Computed values

| Formula | Space group | System | measured | Functional | Result |
|---|---|---|---|---|---|
| CsCl-type ScAg | - | - | formation enthalpy = -52.5 kJ/mol | MACE-MPA-0 (machine-learned potential) | E_f -0.29 eV per atom |
| α-magnesium bismuthide | P-3m1, No. 164 | - | - | DFT (PBE) | volume 28.5 Å3/atom |
| ReGe2 (100) surface | C2/m, No. 12 | 16.0 Å thick film | - | hybrid DFT (HSE06) | calculated band gap 0.00 eV |
| ordered NaI0.75Cl0.25 | Pm-3m, No. 221 | - | - | DFT (PBEsol) | average high-frequency dielectric constant 3.231; long-wavelength index of refraction (isotropic average) 1.797; birefringence Δn (n_e − n_o) 0.000 |
| LiTlHPO3 | P3, No. 143 | - | - | r2SCAN+rVV10 | calculated band gap 4.21 eV |
| matteuccite (NaHSO4·H2O) | - | - | formation enthalpy = -1421.7 kJ/mol for NaHSO4(H2O) (298.15 K) | DFT (r2SCAN) | E_f -1.45 eV per atom |
| CaZn2 | Imma | - | - | r2SCAN+rVV10 | magnetic moment 0.00 Bohr magnetons per atom |
| TaWB3 | Cmcm, No. 63 | - | - | DFT (PBE) | density 13.56 g/cm³; E_compound − E_competing phases 0 meV atom⁻¹; E_coh 7.61 eV per atom; electronic DOS g(E_F) 0.29 per eV per atom |